Cd2ZnTe3 (space group Cc), Zn_Cd, 4a site at x = 0.0, y = 0.25, z = 0.5, growth conditions giving the lowest defect formation energy | r2SCAN+rVV10 with HSE06 band edges | defect formation energy at the valence band maximum (q = 0) 0.06 eV
HfSi2 on SiGe(001) | r2SCAN | interface energy E_int 1.41 J/m²
Co4Ge (space group C2/c) | PBEsol | atomic volume 11 A^3/atom
SiI4 (space group I-42m) | PET-MAD-S 1.6+D3(BJ) (machine-learned potential) | lowest zone-center optical phonon frequency (negative if imaginary) 35.91 1/cm
half-Heusler ErNiSb (space group F-43m) | r2SCAN (remark: signs depend on the cell's orientation) | piezoelectric stress coefficient e14 0.33 C/m2
3R-MoSe2 (space group R3m), -1% [0001] uniaxial strain | HLE17 | hole effective mass mh* harmonically averaged over directions 1.077 m_0; vs experiment: MoSe2 (P63/mmc): hole mass = 0.6 m_e (monolayer, 80 K, micro-ARPES)
Ba5SnTe6 (space group C2/m), La_Ba, 2a site at x = 0, y = 0, z = 0, growth conditions giving the lowest defect formation energy | r2SCAN+rVV10 with HSE06 band edges | defect formation energy with EF halfway between the VBM and CBM -0.19 eV
C6H5K2NaO7 (space group P-1), F_O, chemical potentials from equilibrium with the compound's decomposition products, position 2i, (x, y, z) = (0.41, 0.09, 0.2) | r2SCAN+rVV10 with HSE06 band edges (remark: further charges may be stable) | defect formation energy at the valence band maximum (q = +1) -0.90 eV | defect formation energy at the valence band maximum (q = 0) 1.80 eV | defect formation energy at the valence band maximum (q = -1) 4.57 eV
ReTe2 (space group P-1) | r2SCAN+rVV10 and r2SCAN | electron–LO-phonon coupling constant αe 0.180 | electron polaron binding energy 3.9 meV | electron polaron mass 0.94 m_0 | Frohlich coupling strength for holes 0.145 | hole polaron stabilization energy 3.1 meV | hole effective mass including the polaron correction 0.58 m_0
Ca2RhIn (space group Cm) | r2SCAN+rVV10 | electric field gradient Vzz at Rh -7.60 ×10²¹ V/m² | EFG asymmetry parameter η at the Rh site 0.03 | electric field gradient Vzz at In -15.1 ×10²¹ V/m² | EFG asymmetry parameter η at the In site 0.90 | magnitude of CQ(In) 281 MHz | highest nuclear quadrupole resonance frequency of indium 43.6 MHz
Au3InBi2 (space group I4/mmm) | r2SCAN+SOC | atomic volume 25 A^3/atom
(100) Nb3Si2 surface (space group P4/mbm), 10.1 Å thin film | PBEsol | density of states N(E) averaged over approximately EF ± 0.2 eV 0.705 states/eV per atom
amorphous Ge–Te–Se (26 at.% Ge, 36 at.% Te and 38 at.% Se) | r2SCAN+rVV10 (remark: a learned potential made the glass) | mass density 4.773 g/cc | tensile modulus 17.607 GPa | mean number of nearest neighbours 2.557 | mean bond length ⟨d⟩ 2.519 Å | formation energy per atom -0.074 eV per atom
AuSeO3 (space group P-1), at T = 600 K | r2SCAN+rVV10 | Λ_median of heat-carrying phonons 4.7 nm | median speed of heat-carrying phonons 1.7 km s⁻¹ | median lifetime of the phonons responsible for heat conduction 3.3 ps
Sr4SeBr6 (space group P42/nmc) | r2SCAN+rVV10 | distance between the nearest strontium and selenium atoms 2.96 Å | distance between the nearest strontium and bromine atoms 3.05 Å
hexagonal MnAs(10-10) on tetragonal MgF2(100) | r2SCAN+rVV10 with HSE06 band edges (remark: this method failed a lab check: a barrier's change between two metals on one substrate) | n-SBH 3.11 eV | p-SBH 6.52 eV